First ionization energy
- Au: 9.23 eV
- Hg: 10.44 eV